Calculated properties

Q: What does PET-OMat-S+D3(BJ) (machine-learned potential) give for the magnesium zinc selenide MgZn7Se8 [I-42m] (remark: without LO-TO splitting)?
A: The highest-frequency Γ mode without LO–TO splitting is 316 cm-1.

Task: estimate the GGA-PBEsol result for L12 Ni3Ge [Pm-3m] (-0.8% axial strain in the [111] direction) (remark: without LO-TO splitting).
Answer: highest-frequency Γ mode without LO–TO splitting 303 cm-1

Task: estimate the r²SCAN result for wurtzite gallium(III) nitride (applied [1-100]–[11-20] shear of +2.25%) (remark: without LO-TO splitting).
Answer: highest-frequency Γ mode without LO–TO splitting 697 cm-1
Measurements on unstrained GaN (P63mc) find a highest zone-centre phonon of 692 cm⁻¹ (300 K, inelastic x-ray scattering).

Task: estimate the SevenNet-0 (machine-learned potential) result for Sr2Cs2AsSb [P4mm] (remark: doubtful: it relaxed to a cell whose proportions differ from the given one's by over 8%; without LO-TO splitting).
Answer: highest-frequency Γ mode without LO–TO splitting 122 cm-1

Task: estimate the GGA-PBEsol result for Ba3Fe2PbO9 [P-3m1] (remark: not the ground state; without LO-TO splitting).
Answer: highest-frequency Γ mode without LO–TO splitting 511 cm-1

Q: What does PET-MAD-S 1.6 (machine-learned potential) give for CuAuAgSbSe4 [P222] (remark: without LO-TO splitting)?
A: The highest-frequency Γ mode without LO–TO splitting is 187 cm-1.

Q: What does optB88-vdW give for CdHgSTe [R3m] (remark: without LO-TO splitting)?
A: The highest-frequency Γ mode without LO–TO splitting is 241 cm-1.

Q: What does GGA-PBEsol give for In2GaAlO6 [P-6m2] (at 20 GPa) (remark: without LO-TO splitting)?
A: The highest-frequency Γ mode without LO–TO splitting is 822 cm-1.

Task: estimate the r²SCAN+rVV10 result for Cs3Sr2PaS6 [C2/m] (remark: without LO-TO splitting).
Answer: highest-frequency Γ mode without LO–TO splitting 320 cm-1

Q: What does r²SCAN+rVV10 give for WTeSe [C2/m] (remark: without LO-TO splitting)?
A: The highest-frequency Γ mode without LO–TO splitting is 296 cm-1.

Q: What does SevenNet-l3i5 (machine-learned potential) give for the hafnium zirconium titanium oxide Hf6ZrTiO2 [P4/mmm] (remark: without LO-TO splitting)?
A: The highest-frequency Γ mode without LO–TO splitting is 495 cm-1.

Q: What does GGA-PBEsol give for δ-AuSn [P63/mmc] (+1% uniaxial strain along [0001]) (remark: without LO-TO splitting)?
A: The highest-frequency Γ mode without LO–TO splitting is 154 cm-1.